Simulation summary

Calculations on Sr$_{2}$GaTaO$_{6}$ in I4/m, No. 87 with Boltzmann equation in r²SCAN yield a fraction of the phonon thermal conductivity carried by interband tunneling at 300 K (r2SCAN BTE) of 12.06 %, a r2SCAN anisotropy ratio (max/min) of the lattice thermal conductivity κ$_{L}$ at 300 K of 1.23, a κ$_{lat}$ along the lowest-conductivity axis (T = 300 K, r²SCAN) of 4.20 W/(m K), an average frequency-normalised phonon broadening at 300 K at the r2SCAN level of 3.0 % and a mean κ$_{lat}$ at T = 300 K obtained by solving the phonon Boltzmann equation with r2SCAN force constants of 4.52 W/(m K).
Calculations on stannite Cu2ZnSiTe4 in I-42m with Boltzmann equation in r²SCAN yield a fraction of the phonon thermal conductivity carried by interband tunneling at 300 K (r2SCAN BTE) of 1.37 %, a lattice thermal conductivity anisotropy ratio κ$_{max}$/κ$_{min}$ at 300 K (BTE, r2SCAN) of 1.27, a minimum over directions of the lattice thermal conductivity κ$_{l}$ at 300 K from r2SCAN Boltzmann transport of 7.32 W/(m K), a mean relative phonon linewidth at 300 K (BTE, r2SCAN) of 1.03 % and a mean κ$_{lat}$ at T = 300 K obtained by solving the phonon Boltzmann equation with r2SCAN force constants of 8.63 W/(m K).
Calculations on PtS$_{2}$ in P$\bar{3}$m1, No. 164 with Boltzmann equation in r²SCAN+rVV10 (remark: relaxed again to a c axis 8% longer than its try's) yield a fraction of the phonon thermal conductivity carried by interband tunneling at 300 K (r2SCAN BTE) of 0.09 %, a lattice thermal conductivity anisotropy ratio κ$_{max}$/κ$_{min}$ at 300 K (BTE, r2SCAN) of 30.34, a minimum over directions of the lattice thermal conductivity κ$_{l}$ at 300 K from r2SCAN Boltzmann transport of 4.18 W/(m K), a mean relative phonon linewidth at 300 K (BTE, r2SCAN) of 0.27 % and a mean κ$_{lat}$ at T = 300 K obtained by solving the phonon Boltzmann equation with r2SCAN force constants of 85.91 W/(m K). As measured, PtS2 (P-3m1) has a thermal conductivity of 85.6 W/(m K) (film, 4 nm, in the basal plane, 295 K, optothermal Raman).
Calculations on Si$_{2}$BAs in I$\bar{4}$2d, No. 122 with Boltzmann equation in r²SCAN yield a fraction of the phonon thermal conductivity carried by interband tunneling at 300 K (r2SCAN BTE) of 0.19 %, a lattice thermal conductivity anisotropy ratio κ$_{max}$/κ$_{min}$ at 300 K (BTE, r2SCAN) of 1.02, a minimum over directions of the lattice thermal conductivity κ$_{l}$ at 300 K from r2SCAN Boltzmann transport of 87.32 W/(m K), a mean relative phonon linewidth at 300 K (BTE, r2SCAN) of 0.19 % and an orientationally averaged κ$_{lat}$ at 300 K from r2SCAN of 88.7 W/(m K).